* C9H7P3 (P-1): DFT-LDA directional harmonic mean hole mass ⟨1/mh*⟩⁻¹ 1.991 m_e
* Nb2Ir2GaSb (I-42d), O on Sb's site, in the growth that favours it most: r2SCAN with HSE06 band edges (remark: further charges may be stable) formation energy in the -1 charge state with the Fermi level at the valence band maximum 5.95 eV
* L12 Ni3Pt: r2SCAN meta-GGA E_AFM − EFM at the same geometry 84.9 meV per magnetic atom, change in E_AFM − EFM per 1% volume expansion 1.19 meV per magnetic atom, relative volume excess of the ferromagnetic state over the antiparallel spin state 0.53 %, ferromagnetic moment size normalised to that in the antiparallel configuration 1.56
* Co2RhPt (I4/mmm, tetragonal): r2SCAN meta-GGA magnetization 1.25 T, spin polarization of the density of states at the Fermi level -58 %
* VSiF6 (R-3, rhombohedral), (11-20) slab, F termination above F and F: r2SCAN+U on-site magnetic moment μ of the outermost V atoms 2.25 μB
* Cu7AgAu4 (C2/m, monoclinic): r2SCAN meta-GGA Fermi-level density of states g(EF) in the presence of SOC 0.26 per eV per atom
* ordered AgBSe1.5S0.5 (C2, monoclinic), valence-band holes: r2SCAN+SOC S (600 K, doping 1e+18 cm⁻³) 742 uV/K, S (600 K, doping 1e+19 cm⁻³) 544 uV/K, S (600 K, doping 1e+20 cm⁻³) 349 uV/K, S (600 K, doping 1e+21 cm⁻³) 170 uV/K
* Pd2AuIn2, (100)-cut slab, approximately 11 Å thick, indexed in the unit cell of the ordered structure: r2SCAN meta-GGA work function Φ 4.21 eV
* Mn2Fe3Sb(PO4)6 (R3, rhombohedral): r2SCAN+U Vzz(Sb) -0.084 ×10²¹ V/m², (Vxx − Vyy)/Vzz at the Sb site 0.00, magnitude of CQ(Sb) 1.10 MHz, highest-frequency Sb NQR line 0.331 MHz
* MgZn3O4 (Cmmm), -1.6% uniaxial strain along [100]: WC theoretical energy gap 1.41 eV [expt.: MgZn3O4 (alloy, P63mc): band gap = 3.83 eV (film, optical absorption)]
* NiPdSi (P-62m, hexagonal): OFR2 formation energy from the elements -0.48 eV per atom
* ZrCo2SiC (Cmcm, orthorhombic): r2SCAN meta-GGA maximum ρλ over the transport axes 74.0 ×10⁻¹⁶ Ω m²
* Mn4Ta2O9 (Cc, monoclinic): r2SCAN+U Mn spin moment magnitude (with SOC) 4.15 μB
* MgYNO (P4/mmm, tetragonal): GGA-PBEsol (remark: doubtful: two programs disagree under PBEsol) min. optical phonon freq. at Γ (imag. as negative) -58.54 1/cm
* CaNi2Zn3 (P6/mmm, hexagonal): r2SCAN meta-GGA mean Bader atomic volume of calcium 13.2 Å3, mean Bader atomic volume of nickel 15.7 Å3, mean Bader atomic volume of zinc 15.9 Å3
* SrCrO4 (I41/a, tetragonal), N atom occupying an O lattice site: HSE06 hybrid DFT (remark: further charges may be stable) charge-state transition level (+3/+2) referenced to the VBM 1.40 eV, charge-state transition level (+3/+2) under the CBM 2.45 eV, charge-state transition level (+2/+1) referenced to the VBM 2.04 eV, charge-state transition level (+2/+1) under the CBM 1.81 eV, charge-state transition level (+1/−1) referenced to the VBM 2.24 eV, charge-state transition level (+1/−1) under the CBM 1.61 eV
* CoNi2ZnN (P4/mmm): r2SCAN meta-GGA Vzz(N) -0.92 ×10²¹ V/m², (Vxx − Vyy)/Vzz at the N site 0.00, magnitude of CQ(N) 0.454 MHz, highest-frequency N NQR line 0.340 MHz
* WMo2Te6 (P-6m2, hexagonal): HSE06 hybrid DFT theoretical direct gap Eg^dir 1.31 eV, theoretical band gap in the presence of spin-orbit coupling 0.91 eV, theoretical smallest direct gap including spin–orbit coupling (SOC) 0.95 eV
* La3Mn2N6 (I4/mmm, tetragonal): r2SCAN meta-GGA magnetization μ_0M (r2SCAN) 0.00 T
* LaBiO2S (P3m1, trigonal): r2SCAN meta-GGA V/N 19.2 Å³/atom
* Mg4FeO5 (P-1, triclinic): r2SCAN+U me* 5.50 m_e
* PtS (P42/m, tetragonal), Se atom occupying a S lattice site, defect formation energy minimized over growth conditions: r2SCAN with HSE06 band edges defect formation energy with EF halfway between the VBM and CBM 0.28 eV
* AuInSe2 (I-42m, tetragonal): r2SCAN meta-GGA V/N 28.9 Å³/atom
* Ni5Si (P-62m), on the lattice of Cu5Si: SCAN density of states N(E) averaged over approximately EF ± 0.2 eV 1.455 states/eV per atom
* amorphous 95.3HfO2–4.7Lu2O3 (mol%): r2SCAN with HSE06's shift (remark: a learned potential made the glass) theoretical optical band gap Eg from the Tauc plot 5.522 eV, refractive index at a wavelength of 633 nm 2.084
* TaMo2 (I4/mmm, tetragonal): TPSS density of states N(E) averaged over approximately EF ± 0.4 eV 0.474 states/eV per atom
* FrBa2Co2F9 (R3m, rhombohedral): HSE06 hybrid DFT theoretical energy gap 5.14 eV
* BeCdSi2P4 (I-4): HSE06 hybrid DFT theoretical direct gap Eg^dir 2.07 eV, theoretical density 3.32 g/cm^3, E_compound − E_competing phases 51 meV atom⁻¹
* Y2HgO4 (P-3m1, trigonal), temperature: 300: r2SCAN meta-GGA c-axis lattice thermal conductivity at room temperature from the Boltzmann transport equation with r2SCAN 6.25 W/(m·K)
* Zn4TeSe3 (R3m): r2SCAN+rVV10 specific heat capacity at room temperature 0.305 J/g·K
* Ag4Ni3Sb2O10 (C2/m, monoclinic): r2SCAN+U one-dimensional rms displacement of Ag atoms at 298 K 0.110 Å, one-dimensional rms displacement of Ni atoms at 298 K 0.079 Å, one-dimensional rms displacement of Sb atoms at 298 K 0.072 Å, one-dimensional rms displacement of O atoms at 298 K 0.085 Å
* film of rhombohedral NiS (10-11) on tetragonal PbF4 (001): r2SCAN+rVV10 (remark: this method failed a lab check: work of separation) work of separation per unit area 1.15 J/m²